When B2 La1 Rh2 (I4/mmm) is calculated with DFT (PBEsol), the room-temperature resistivity is 18.6 uOhm cm.

We ran BLYP on delafossite CuScO2 (R-3m) and found that its bulk modulus B is 124 GPa.

We ran DFT (PBEsol) on Zr3GeO8 (I-42m) and found that its maximum longitudinal piezoelectric stress coefficient is 1.81 C m⁻², its piezoelectric charge coefficient d33 along the direction of its maximum is 26.6 pC/N, its maximum longitudinal piezoelectric voltage coefficient is 90.3 mV m/N, its max. piezoelectric shear coefficient d_shear is 66.7 pC/N, its piezoelectric d coefficient for hydrostatic loading is 0.0 pC/N and its maximum electromechanical coupling coefficient k_t² is 5.0 %.

When CoFe4AlO8 (P-1) is calculated with r2SCAN+U, the heat of formation is -1.91 eV per atom.

When Al2 As1 B1 Sb2 (I-4m2) is calculated with DFT (PBEsol), the lowest zone-center optical phonon frequency (negative if imaginary) is 64.89 cm⁻¹.

We ran vdW-DF-cx on zinc-blende HgSe and found that its V/N is 29.3 Å3/atom. In the lab, HgSe (F-43m) shows a volume of 28.15 Å³/atom (diffraction).

When Ag1 La1 O2 (P63/mmc) is calculated with r2SCAN meta-GGA, the volumetric mass density is 5.95 g/cm3 and the atomization energy per atom is 5.49 eV per atom.

When La1 Si3 Tc1 (I4mm) is calculated with PBEsol, Reuss's bound at 300 K, the PBEsol Reuss bulk modulus KR at 300 K is 109.1 GPa.